LiZrPtGa (space group F-43m) | HLE16 | conduction-band effective mass: 1.17 m_0
Al2SSe2 (space group Cc) | DFT-LDA | theoretical minimum direct energy gap: 2.528 eV
TiPSe (space group Immm) | r²SCAN | stiffness coefficient c44: 87.4 GPa | stiffness coefficient c55: 106 GPa | stiffness coefficient c66: 73.4 GPa
Li(H2SeO3)(HSeO3) (space group Pc) | r²SCAN | energy above hull (E_hull): 0.0 meV atom⁻¹ | atomization energy per atom: 3.66 eV/atom | volumetric mass density: 3.38 g/cc; vs experimental value: density = 3.391 g/cm³
stannous iodide (SnI2) (space group C2/m), electrons | r2SCAN + SOC | maximum PF/τ at 300 K: 9.2 ×10¹⁰ W/(m K² s) | maximum PF/τ at 600 K: 17 ×10¹⁰ W/(m K² s) | maximum PF/τ at 900 K: 23 ×10¹⁰ W/(m K² s)
TlMgTiBr6 (space group Cc) | r2SCAN+U+rVV10 | magnetization M: 0.1 μB/atom
Y6CoTe5 (space group C2/m) | r2SCAN+rVV10 | volumetric mass density: 5.95 g/cc
(010)-oriented CsHg5Cl11 surface (space group C2/m), 2 Cl termination above 2 Hg, from the bulk band edges | HSE | CBM depth below vacuum: 4.1 eV
SnSi3C2Ge2 (space group Pm), neutral Sn on the Si site (SnSi) (site 5 of 6), 32-atom supercell | HSE | mean density of states in a window of roughly ±0.4 eV centred on EF: 0.047 states/eV per atom
KMgBi (space group P4/nmm) | PBEsol0 | ω_max(Γ) of the simulation cell: 260.0 1/cm
CaNiAuSi2 (space group I-4m2) | r²SCAN | R(450 nm): 43 % | R(550 nm): 39 % | R(633 nm): 44 % | R(650 nm): 47 %
FeAlO3 (space group Pna21), at 600 K | r2SCAN+U | lattice contribution to the thermal conductivity along a within one grain of size 100 nm: 3.7 W m⁻¹ K⁻¹ | b-axis κph within one 100 nm crystallite: 2.9 W m⁻¹ K⁻¹ | intragranular κ_lat along the c axis (grain size 100 nm): 3.0 W m⁻¹ K⁻¹
rhombohedral moly disulfide, -2% axial strain in the [1-100] direction | LDA+SOC | volume: 17 Å3/atom; vs experimental value: unstrained MoS2 (R3m): volume = 17.73 Å³/atom (diffraction)
CuSi2P3 (space group Imm2), (100) biaxial strain, ε = -1% | r²SCAN (remark: without LO-TO splitting) | highest Γ-point phonon frequency: 539 1/cm
C8H16N2O6Zn (space group P2_1/c) | r2SCAN+rVV10 | incompressibility: 22 GPa
FeNi8Si2 (space group Immm) | r²SCAN | N(EF): 0.53 per eV per atom
AuBi2As, (11-20) film, about 10 Å thick (on the ordered crystal's own axes), with Ag for the outermost Au | DFT-LDA | theoretical energy band gap: 0.0 eV
CaPd4In2Sn (space group R-3m) | SOGGA | mean density of states in a window of roughly ±0.2 eV centred on EF: 0.336 states/eV per atom
C10H7F2MnO2 (space group P-1) | r2SCAN+rVV10 | m*h (9° off [011]): 13 m_0
zinc-blende cadmium(II) telluride (space group F-43m) | r2SCAN+rVV10 | volumetric mass density: 5.75 g/cc | decomposition energy ΔEd (compound minus competing phases): -287 meV atom⁻¹ | atomization energy per atom: 2.43 eV/atom; vs experimental value: density = 5.87 g/cm³ (zincblende), cohesive energy = 99 kcal/mol, or 2.15 eV per atom (ZnS type, atomization enthalpy at 298 K, thermochemical cycle)
TaRh2Al3 (space group P4mm) | MS-B86bl (remark: doubtful: it includes the strain energy of another functional's geometry) | enthalpy of formation: -0.7 eV/atom
film of Fm-3m LaS(100) on P-62m TaN(11-20) | r2SCAN+rVV10 | shortest nearest-neighbour distance across the interface: 2.53 Å
SrSe3 (space group Aea2) | r2SCAN+rVV10 | magnetization M: 0.0 μB/atom
Ba2FeHfO6 (space group Fm-3m) | r2SCAN+U | Fe-projected spin moment magnitude from a calculation with spin-orbit coupling: 3.67 μB
paratellurite (tellurium(IV) oxide), Sn at the Te position (SnTe) | r2SCAN with HSE06 band edges (remark: further charges may be stable) | acceptor ionization energy (0/1−): 2.26 eV | (0/1−) level's depth below the conduction band minimum: 1.90 eV | (1−/2−) level relative to the valence band maximum: 2.34 eV | (1−/2−) level's depth below the conduction band minimum: 1.81 eV
(10-10)-oriented Li3CeBi2 surface (space group P-3m1), 12.1-Å-thick slab | GGA-PBEsol | average distance from each atom to its closest neighbor: 2.851 Å | distance between the top and bottom atomic planes of the slab: 11.03 Å | minimum nearest-neighbour distance: 2.736 Å
La6Ag2N (space group P2_1/c) | r²SCAN | magnetization M: 0.1 μB/atom
SnSc6Te10 (space group R-3m), (0001) biaxial strain, ε = +1.5% | HSE06+D3 | a-axis lattice constant: 4.225 Å | c: 102.7 Å | volumetric mass density: 5.222 g/cc | average distance from each atom to its closest neighbor: 2.915 Å | minimum first-shell distance around Sn: 3.121 Å | maximum distance from Sn to its first-shell neighbors: 3.121 Å
Cu2Al2Te3Se (space group C2) | HSE | theoretical lowest direct bandgap: 2.05 eV
Pr2(HPO3)3·H2O (space group P2_1/c), F at the O position (FO), defect on 4e at 0.34, 0.12, 0.8, at the chemical potentials of the phases the host would decompose to | r2SCAN with HSE06 band edges | E_form (EF at midgap): 0.61 eV
a-GeSbTeSe (atomic ratio Ge:Sb:Te:Se = 18:19:9.4:53.5) | a learned potential | specific mass: 4.698 g/cc | atomic density (N): 31.241 atoms/nm³ | mean coordination number ⟨r⟩: 2.635
VMo7 (space group R-3m) | r²SCAN | N(EF): 0.49 per eV per atom